formula, symmetry, case, functional, atomic volume [Å3/atom], lab value
triclinic Mn1 O14 Ti1 V4, #2, -, r2SCAN+U, 16, -
Rb3Na(CO3)2, P-3m1, -, r2SCAN, 16, -
trigonal Ca1 Cd2 Sn2 Sr1, #156, -, PBEsol, 27, -
PbBi2S4, R-3m, -, r2SCAN+rVV10, 26, PbBi2S4 (Pnma): volume = 25.03 Å³/atom (diffraction)
hexagonal In1 Sc2 Te1, #194, -, r2SCAN+rVV10, 25, -
triclinic Ga11 N1 O15, #1, -, HSE06, 10, -
orthorhombic Pd2 Sr2 Zn1, #71, -, r2SCAN, 24, -
hexagonal Lu1 Ni3 Si2, #191, +0.5% equibiaxial strain in (0001), PET-OMAD-S (machine-learned potential), 13, -
monoclinic C2 Ge7 Sn3, #8, -, optB88-vdW, 22, -
antiperovskite Ba3SnO, Pm-3m, -, r2SCAN, 33, volume = 32.34 Å³/atom (diffraction)
Ba2Cu2Cd2S5, C2/m, -2% uniaxial strain along [001], PBEsol, 22, -
Ge2MnTe4, R-3m, -, rev-vdW-DF2, 27, -
monoclinic Cs2 Np1 S6 Y2, #12, -, r2SCAN+rVV10, 31, -
monoclinic Cl2 Pb3 Si1, #12, -, PET-MAD-S 1.6 (machine-learned potential), 30, -
cubic Br6 Cs3 Sc1, #225, -, r2SCAN, 44, -
monoclinic Ca1 K2 Se4 Ti1, #10, -, PBEsol, 26, -